DFT results

Ni5Ir (C2/m) | DFT (PBEsol) | volume 11 Å³/atom
Fr2K2OBr2 (I4/mmm) | DFT (PBEsol) | volume 36 Å³/atom
ZnNa4As2 (R-3m) | r2SCAN+rVV10 | volume 26 Å³/atom
InCuAgSc (F-43m), (001) plane strained biaxially by -2% | DFT (PBEsol) | volume 17 Å³/atom
NbMoS3 (P6322) | DFT (r2SCAN) | volume 17 Å³/atom
TiHf3S6Se2 (Cm) | PET-OMat-S+D3(BJ) (machine-learned potential) | volume 21 Å³/atom
ZrTiSe4 (P2/m) | HSE06+D3(BJ) | volume 22 Å³/atom [expt.: volume = 23.13 Å³/atom (diffraction)]
In2MgSrBa2 (Pmc2_1) | DFT (r2SCAN) | volume 38 Å³/atom
ThRu4Sb12 (Im-3) | DFT (r2SCAN) | volume 24 Å³/atom
V3HfP2 (I4mm) | PET-OMAD-S (machine-learned potential) | volume 14 Å³/atom
Au4Cs4Se2TeS (Imm2) | hybrid DFT (HSE06) | volume 39 Å³/atom
Cu2Ca2SiGe (P-6m2) | SevenNet-0 (machine-learned potential) | volume 21 Å³/atom